Simulation summary

In the lab, unstrained SnCu (P63/mmc) shows a volume of 19.33 Å³/atom (diffraction). With DFT (PBEsol), we obtain for NiAs-type SnCu (P63/mmc) (+2.4% biaxial strain in the (0001) plane) an atomic volume of 19.0 Å3/atom.
Calculations on cubic Al3Pt2Ti (Pn-3m) with r2SCAN meta-GGA yield a D_calc of 8.14 g/cm³, a signed distance to the hull of all other phases (positive above) of 135 meV per atom, an energy of cohesion of 5.33 eV/atom and a density of states at the Fermi level of 0.90 per eV per atom.
With r2SCAN meta-GGA, we obtain for tetragonal CdPd3 (I4/mmm) a D_calc of 11.30 g/cm³, a signed distance to the hull of all other phases (positive above) of 5 meV per atom, an energy of cohesion of 3.64 eV/atom and a density of states at the Fermi level of 0.94 per eV per atom.
Calculations on tetragonal Pb5TaHfTe (P4/nmm) (wavelength: 633, thickness: 10) with r2SCAN+rVV10, from the optical spectrum yield a plasma frequency ω_p of the free electrons of 4.93 eV.
Calculations on Ba2Mg(BO3)2 (R-3m) with r2SCAN meta-GGA yield a formation energy from the elements of -3.02 eV/atom.
Calculations on wurtzite LiF (P63mc) with r2SCAN meta-GGA yield a largest squared coupling factor of the longitudinal thickness mode of 24.8 %, a maximum longitudinal piezoelectric strain coefficient of 30.9 pC/N, a maximum longitudinal piezoelectric constant e_33 of 0.98 C/m², a largest transverse piezoelectric stress coefficient e31,f of a film clamped in plane of 1.04 C/m², a largest g_33 over all crystal orientations of 376.0 mV m/N and a max. harvester FoM e31,f²/ε of 19.6 GPa.
Calculations on L12 Al3Sc (Pm-3m) ((111) biaxial strain, ε = +1.6%) with DFT (PBEsol) yield an electron-phonon resistivity at 300 K of 7.5 μΩ-cm.
With HSE06+D3, we obtain for orthorhombic AuBiSCl2 (Cmcm) (spin polarisation off) an atomic volume of 23.4 Å3/atom.